Calculated properties

Within DFT (PBEsol), YLuO3 (space group Pnma) (+4.5% biaxial strain in the (001) plane, other dimensions held) is found to have a theoretical direct band gap of 3.844 eV.
MgAgGaSe3 (space group No. 8) was studied in GW (G0W0 from HSE06), where its theoretical direct band gap equals 1.776 eV.
Within revTPSS, YGaF6 (space group Fm-3m) is found to have a theoretical direct band gap of 7.013 eV.
Within HSE06 hybrid DFT, Ga6BAs7 (space group R3m) (on the lattice of Al6BAs7) is found to have a theoretical direct band gap of 0.595 eV.
TiTcPtAl (space group F-43m) was studied in mTASK, where its theoretical direct band gap equals 0.391 eV.
Within HISS+SOC, Ga3As2Sb (space group No. 36) is found to have a theoretical direct band gap of 0.941 eV.
Within HSE06 hybrid DFT, ZrTi2Pt3Si3 (space group No. 156) (-1% (0001) biaxial strain) is found to have a theoretical direct band gap of 2.255 eV, a hole effective mass (harmonic mean over directions) of 0.606 m_e, a strain energy of 3.884 meV per atom and a mean in-plane stress σ∥ (positive = tensile) of -3.458 GPa.
Within GW (G0W0 from PBE), Li2S (space group No. 194) is found to have a theoretical direct band gap of 5.368 eV.
Lu6TeO12 (space group R-3) (on the lattice of Bi6TeO12) was studied in DFT (PBEsol), where its theoretical direct band gap equals 2.265 eV.
Within DFT-LDA, CaZnP (space group No. 12) (+3% [010] uniaxial strain, lateral dimensions fixed) is found to have a theoretical direct band gap of 0.760 eV.
The (11-20) surface plane of MgZnSSe (space group No. 160) (8.0-Å-thick slab) was studied in r2SCAN meta-GGA, where its theoretical direct band gap equals 3.109 eV.
half-Heusler LiZnAs (space group F-43m) (+1% uniaxial strain along [110]) was studied in DFT (PBEsol), where its theoretical direct band gap equals 0.628 eV. In the lab, unstrained LiZnAs (F-43m) shows a band gap of 1.51 eV.
C6Cl4O6Ru2 (space group C2/m) (at 2 GPa) was studied in DD-RSH-CAM, where its theoretical direct band gap equals 5.813 eV.
Within evGW0@r2SCAN, GeH8 (space group I-4m2) (at 1 GPa) is found to have a theoretical direct band gap of 10.58 eV.
CdZn5Se4Te2 (space group P31m) was studied in PBEsol0, where its theoretical direct band gap equals 2.335 eV.
Within HSE06 hybrid DFT, PbSn4SeTe4 (space group No. 107) is found to have a theoretical direct band gap of 0.421 eV and a hole effective mass (harmonic mean over directions) of 0.092 m_e.
Within TASK, CdZnAl4O8 (space group No. 216) is found to have a theoretical direct band gap of 5.100 eV.
Within HISS, rhombohedral BiFeO3 (+2% (11-20) biaxial strain) is found to have a theoretical direct band gap of 4.377 eV and a largest atomic spin magnetic moment of 4.144 μB. When BiFeO3 (R3c) is measured, the ordered moment is 3.9 μB (for Fe, give or take 0.2, including the spin that spreads onto neighbouring oxygen, at 5 K, by inelastic neutron scattering, on a single crystal).
Within HSE06 hybrid DFT, In4SbAs5 (space group No. 44) is found to have a theoretical direct band gap of 0.660 eV.
ZnO (space group No. 216) (-2.4% [110] uniaxial strain, lateral dimensions fixed) was studied in DD-RSH-CAM, where its theoretical direct band gap equals 3.808 eV. As measured, unstrained ZnO (zinc blende, F-43m) has a band gap of 3.27 eV.
HfZrSn2S8 (space group No. 10) (+6.75% shear deformation between [100] and [010]) was studied in HSE06+D3, where its theoretical direct band gap equals 1.646 eV, its strain energy equals 13.47 meV per atom and its shear stress component equals 2.732 GPa.
Within HSE06+D3(BJ), 3R-WS2 (space group R3m) (at 1.5 GPa) is found to have a theoretical direct band gap of 2.569 eV. As measured, WS2 (3R, R3m) at ambient pressure has a smallest direct gap of 2.06 eV (77 K, A exciton transition energy, exciton binding not added).
W2STe3 (space group No. 164) was studied in B1WC, where its theoretical direct band gap equals 1.729 eV.
C7H6ClNO2 (space group P-1) (at 4.5 GPa) was studied in HSE06+D3, where its theoretical direct band gap equals 4.371 eV and its hole effective mass (harmonic mean over directions) equals 3.409 m_e.